Computed values

ScFeRu2C (P4/mmm)
functional: DFT-r2SCAN
largest on-site spin moment (sphere-integrated): 2.37 μB

monoclinic NaMnO2
functional: r2SCAN+U
largest on-site spin moment (sphere-integrated): 3.32 μB
expt.: ordered moment 2.92 μB (for Mn, neutron powder diffraction)

NaUI6 (C2)
functional: r2SCAN+U
largest on-site spin moment (sphere-integrated): 1.56 μB

RaCrS2 (P4/nmm)
functional: r2SCAN+rVV10
largest on-site spin moment (sphere-integrated): 3.33 μB